According to r2SCAN+rVV10, Br4Cl3F (Amm2) has an E_form of -0.23 eV per atom. According to r2SCAN meta-GGA, Be4AlC2N (P3m1) has a net magnetic moment μ of 0.00 μB per atom. At the DFT (PBEsol) level, a substitutional boron impurity at the carbon site (B_C) in Ge3C (P-4m2) (on 1 of 8 sublattice sites) shows a density of states N(E) averaged over approximately EF ± 0.4 eV of 0.112 states/eV per atom. According to CHGNet 0.3.0 (machine-learned potential), CaC2-type strontium carbide (uniaxially strained by -1% along [110]) has a V/N of 19.1 A^3/atom. Measurements on unstrained SrC2 (I4/mmm) find a volume of 19.09 Å³/atom (diffraction). At the r2SCAN+rVV10 level, monoclinic BaBiO3 (C2/m) shows a V/N of 16.4 A^3/atom. In experiments on it, the volume is 16.42 Å³/atom (diffraction). At the r2SCAN meta-GGA level, K5Sb2I (I4/mcm) shows an average electron effective mass of 0.57 m_e. According to DFT (PBEsol), Ga2AlSb3 (I-4m2) has a V/N of 28.8 A^3/atom. According to EAM (force field), W3Ag (Pm-3m) has a lowest optical-branch frequency at the BZ center (negative for an imaginary mode) of 122.0 cm-1. At the r2SCAN+rVV10 level, RbGd3O4F2 (P-3m1) shows a net magnetic moment μ of 0.00 μB per atom. At the PET-OMAD-S (machine-learned potential) level, w-aluminum nitride (under biaxial strain of +1.5% in the (0001) plane) shows a strain energy of 6.253 meV per atom and a mean in-plane stress (negative in compression) of 6.171 GPa. According to DFT (PBE), TaOI2 (C2/m) has a V/N of 31.5 A^3/atom. Measurements on it find a volume of 26.61 Å³/atom (293 K, diffraction). At the GFN1-xTB (tight binding) level, ordered Si0.5Ge0.5 (P-3m1) (under biaxial strain of +2% in the (0001) plane) shows a V/N of 23.8 A^3/atom. At the r2SCAN meta-GGA level, ScNb3B8 (P6/mmm) shows a crystal density of 6.09 g cm⁻³, an E_coh of 6.94 eV per atom and a total density of states (TDOS) at EF of 0.25 per eV per atom. At the vdW-DF level, LuRh3B (Pm-3m) shows a V/N of 15.1 A^3/atom. Experimentally, LuRh3B (Pm-3m) has a volume of 13.99 Å³/atom (diffraction). According to HSE06 hybrid DFT, cesium arsenide (Fm-3m) has a calculated minimum vertical gap between the valence and conduction bands of 1.77 eV. At the HSE06@PBE level, ordered Mg0.5Zn0.5O (P-6m2) (uniaxially strained by +1% along [1-100]) shows a calculated minimum vertical band gap of 3.818 eV. In the lab, Mg0.5Zn0.5O (alloy, P63mc) shows a band gap of 4.5 eV (film).